Computed values

Calculations on beta-cristobalite-type GeO2 (I-42d) with rev-vdW-DF2 (remark: doubtful) yield a directionally averaged hole effective mass (harmonic mean) of 5.261 mₑ.

With r2SCAN, we obtain for AlVO4 (P-1) a formation enthalpy of -2.8 eV/atom.

With EAM (force field), we obtain for L10 PdAu a ΔE_mix vs. Fm-3m Pd and Fm-3m Au of -38.91 meV atom⁻¹.

Calculations on NaCl-type YS with LDA yield a density of states within about 0.4 eV of the Fermi energy of 0.407 states/eV per atom.

Calculations on BaAu2S2 (I41/amd) with r2SCAN yield a dn_avg/dP of 35.19 10⁻³ per GPa, a maximum stress-optic coefficient of 29.01 per TPa, a maximum acousto-optic figure of merit M2 for longitudinal waves of 83.92 10⁻¹⁵ s³/kg and a max. Brillouin FOM (n⁷p²/ρv) of 1138.3 10⁻⁹ m² s/kg.

Calculations on BaP6Te (P21/m) with r2SCAN yield a theoretical Eg of 1.5 eV.

With r2SCAN+rVV10, we obtain for Ca2SbBr (R-3m) an εs of 14.

With r2SCAN, we obtain for Ba2Ag2Pb (Immm) a V/N of 32 Å3/atom.

With a test of r2SCAN+U's magnetic order (no splitting calculated), we obtain for Cr2TiO5 (C2/c) a HSE06 mean altermagnetic band splitting of 0.000 eV.

With r2SCAN+rVV10, we obtain for CaThAs2 (R-3m) an electron density-of-states effective mass of 0.81 mₑ, a smallest principal value of the conduction-band effective mass tensor of 0.28 mₑ, a largest principal value of the conduction-band effective mass tensor of 0.29 mₑ, an energy of the next band above the CBM at the same k-point, relative to the CBM of 1.99 eV, a hole DOS mass of 0.94 mₑ and a hole effective mass in the lightest direction of 0.57 mₑ.

Calculations on SrCd4O5 (I4/m) with Boltzmann equation in r2SCAN yield a relative coherence contribution to the lattice thermal conductivity at 300 K (BTE, r2SCAN) of 10 %, an isotropic average of the lattice thermal conductivity tensor at 300 K (Boltzmann transport, r2SCAN meta-GGA) of 4.69 W/m·K, a κph anisotropy (most conductive over least conductive direction) at T = 300 K in r2SCAN of 1.2, a r2SCAN phonon thermal conductivity κph in the direction of poorest heat conduction at 300 K of 4.21 W/m·K and a mean relative phonon linewidth at 300 K (r2SCAN) of 6.2 %.

Calculations on a Bi atom occupying a Pb lattice site in PbGeO4 (Cmmm) (site fraction 1/4) with PET-MAD-S 1.6 (machine-learned potential) yield a substitutional energy of 0.0 eV.

With r2SCAN, we obtain for YZnSi (P63/mmc) a crystal density of 5.17 g/cc, a cohesive energy (E_coh) of 4.15 eV/atom and a DOS(EF) of 0.38 per eV per atom.

Calculations on Sc2CCl2 (R-3m) with optB86b-vdW yield a magnetization M of 0.0 Bohr magnetons per atom.

Calculations on ordered W0.5Mo0.5Te2 (P-6m2) with HSE06 yield a theoretical minimum direct band gap of 1.30 eV.

With r2SCAN, we obtain for Tl3AlF6 (Fm-3m) a formation enthalpy of -2.7 eV/atom.

Calculations on YbOBr (P4/nmm) with the Hubbard-I limit (on PBEsol, with multiplets scaled to measurement) yield an energy to transfer an electron from the filled bands into the 4f shell of 3.5 eV and a Hubbard-I lanthanide valency of 3.

With PBEsol, we obtain for HgCdSeTe (Pmm2) a crystal density of 6.856 g/cc, a mean nearest-neighbor separation of 2.702 Å, a cell length a of 4.473 Å, a cell length b of 4.475 Å, a unit-cell parameter c of 6.287 Å and a mean distance d_avg of the 4 nearest atoms from the Cd site of 2.728 Å.

With PBE, we obtain for Na8SO3 (Pm-3m) an εs of 9.

With r2SCAN, we obtain for V3Ru2Ir4Ga3 (Imm2) a V/N of 14 Å3/atom.

With HSE06, we obtain for Ac2ZrSe5 (Pnma) a theoretical minimum direct band gap of 1.71 eV.

With r2SCAN, we obtain for TiIr2Sn2 (P-3m1) a crystal density of 12.01 g/cc, a cohesive energy (E_coh) of 5.60 eV/atom and a DOS(EF) of 0.056 per eV per atom.

Calculations on Ti2PtAl (P3m1) with EAM (force field) (remark: doubtful: it relaxed to a cell whose proportions differ from the given one's by over 8%; without LO-TO splitting) yield a highest phonon wavenumber at q = 0 (without LO–TO splitting) of 275 cm⁻¹.

Calculations on corundum-type Co2O3 with r2SCAN, of the electrons alone, at long wavelengths yield an index of refraction (n) of 3.506 and a refractive index anisotropy (Δn) of 0.209.